When La<sub>4</sub>PtAg<sub>2</sub>In (space group R-3m) is calculated with r²SCAN, the interband ε2 (3 eV) is 9.3 and the interband ε2 (5 eV) is 7.3. We ran r²SCAN on Na(N<sub>2</sub>H<sub>4</sub>)<sub>2</sub>(BH<sub>4</sub>) (space group Cc) and found that its electron mass (at 21° from [101]) is 1.1 m_e, its electron mass (at 4° from [10−1]) is 1.3 m_e and its electron mass (along b) is 1.4 m_e. We ran r²SCAN on Nd3WO6(BO3) (space group P63) (at 300 K) and found that its median free path (heat carriers) is 33 nm, its median speed (heat carriers) is 2.7 km/s and its median lifetime (heat carriers) is 9.8 ps. We ran r²SCAN on Zn<sub>3</sub>(VO)<sub>2</sub>(PO<sub>4</sub>)<sub>4</sub> (space group Fmm2) and found that its density is 3.39 g/cm³. We ran r2SCAN+rVV10 on C22H27Cl2NPb (space group C2) and found that its energy above hull is 192 meV/atom, its cohesive energy is 4.66 eV/atom, its density is 1.83 g/cm³ and its formation energy with spin-orbit coupling is -0.067 eV/atom. When Ba4ZrTi3O12 (space group I4mm) is calculated with r²SCAN, the refractive indices for light polarised (across c) is 2.325 and the refractive indices for light polarised (along c) is 2.241. When Cs<sub>2</sub>ReClF<sub>6</sub> (space group C2/m) is calculated with r²SCAN, the formation energy is -2.55 eV/atom. We ran r2SCAN+rVV10 on KBeCrTe3 (space group Cmcm) and found that its mean Bader charge (K) is 0.80 e, its mean Bader charge (Be) is 1.54 e, its mean Bader charge (Cr) is 1.05 e and its mean Bader charge (Te) is -1.13 e. When a neutral gallium vacancy defect in Ni<sub>2</sub>GaO<sub>4</sub> (space group Fd-3m) (Ga-rich) is calculated with r2SCAN+U, the formation energy is 6.72 eV. When Gd<sub>2</sub>Zn<sub>2</sub>O<sub>5</sub> (space group I-42d) is calculated with r²SCAN (remark: the magnetic order is undecided), the net magnetic moment is 0.00 μB/atom. We ran GGA-PBEsol on a (101)-oriented surface of PtSn<sub>4</sub> (space group P4/nbm) (8.5 Å film) and found that its work function is 4.23 eV. Experimentally, PtSn4 (orthorhombic PtSn4, Ccce) has a work function of 4.7 eV (film, (010) face, photoemission secondary electron cut-off). When Y<sub>3</sub>NiRh<sub>2</sub> (space group P4/mmm) is calculated with r²SCAN, the reflectance (450 nm) is 37 %, the reflectance (550 nm) is 41 %, the reflectance (633 nm) is 52 % and the reflectance (650 nm) is 54 %. When the hexagonal Na<sub>3</sub>As(10-11)/Ruddlesden-Popper Ba<sub>2</sub>ZrS<sub>4</sub>(001) heterojunction is calculated with r2SCAN+rVV10 with HSE06 band edges, the valence offset (film less substrate) is 1.53 eV and the conduction offset (film less substrate) is 0.886 eV. When SrCa<sub>3</sub>Au<sub>2</sub>Sb<sub>2</sub> (space group P-4m2) is calculated with r²SCAN, the theoretical band gap is 0.53 eV. When Sr<sub>6</sub>AlFeO<sub>2</sub> (space group Fm-3m) (-1.5% uniaxial strain along [111]) is calculated with r²SCAN (remark: doubtful: the cells may be in different spin or electronic states, so their differences needn't come from the stated change), the energy relative to the unstrained cell is -30.46 meV/atom. We ran r²SCAN on ZrRhGa (space group P-62m) and found that its formation energy is -0.90 eV/atom. We ran HSE06+D3(BJ) on C<sub>5</sub>H<sub>5</sub>NO<sub>3</sub>S (space group P2<sub>1</sub>/c) (at 4 GPa) and found that its theoretical smallest direct gap is 4.218 eV. When germanium-site arsenic in pseudowollastonite-type BaGeO<sub>3</sub> (space group C2/c) (site 8f at 0.12 0.46 0.25, in the growth that favours it most) is calculated with r2SCAN with HSE06 band edges, the formation energy with Fermi level at valence band top (charge +1) is -2.41 eV, the formation energy with Fermi level at valence band top (charge 0) is 1.79 eV and the formation energy with Fermi level at valence band top (charge -1) is 4.90 eV. When CaNiNpO<sub>6</sub> (space group C2/c) is calculated with r2SCAN+U, the sizes of spin moments (with spin-orbit coupling, Ni) is 0.98 μB. When cubic C(100)/hexagonal MoN(10-10) is calculated with r2SCAN+rVV10 (remark: this method missed its lab check), the static permittivity of the film along the normal is 5.81. When ScNbO4 (space group C2/c) is calculated with r²SCAN, the elastic constant (C46) is -3.2 GPa. We ran PET-OMAD-S (machine-learned potential) on NbCuNi<sub>6</sub> (space group Cmmm) (-1% biaxial strain in the (001) plane) and found that its lowest optical phonon at the zone centre (negative if imaginary) is 115.6 cm⁻¹. We ran r²SCAN on the (001) surface of TiSe (space group Pnma) (ending in Se over Ti) and found that its tensile surface stress averaged over directions is -0.1 N/m. When a neutral Y vacancy in YAG (Y3Al5O12) (space group Ia-3d) (Y-rich) is calculated with r²SCAN, the formation energy is 15.07 eV.